crystal & space group & method & result & experiment \\
\hline
cristobalite-like GeSe$_{2}$ & I-42d & HSE & calculated band gap 2.37 eV & GeSe2 (amorphous): optical gap = 2.24 eV (298 K, approximate) \\
monoclinic Mg(ClO$_{4}$)$_{2}$ & P2$_{1}$/c & r²SCAN & volume 12.9 Å³/atom & volume = 12.82 Å³/atom (296 K, diffraction) \\
tetragonal ThGe$_{2}$N$_{4}$ & I-4 & r²SCAN & density 7.30 g/cm³; energy above competing phases 58 meV/atom; cohesive energy 5.36 eV/atom & - \\
4H-Ag & P63/mmc & MACE-MPA-0 (machine-learned potential) & volume 18.0 Å³/atom & volume = 18.04 Å³/atom (diffraction) \\
trigonal RaMg$_{2}$Bi$_{2}$ & P-3m1 & r2SCAN+rVV10 & density 6.54 g/cm³; energy above competing phases -96 meV/atom; cohesive energy 2.82 eV/atom & - \\
rhombohedral Ba$_{3}$Fe$_{4}$O$_{8}$Br$_{2}$ & R-3 & GGA-PBE & net moment 0.00 μB/atom & - \\
tetragonal LaVO$_{4}$ & - & GGA-PBEsol & density 4.705 g/cm³; mean distance to the nearest neighbour 1.837 Å; lattice constant a 7.429 Å; lattice constant c 6.493 Å; mean distance from La to its 8 nearest neighbours 2.489 Å & a = 7.458, c = 6.542 Å (X-ray diffraction) \\
rhombohedral AgSbS$_{2}$ & R-3m & r²SCAN & electronic permittivity 18.50 & - \\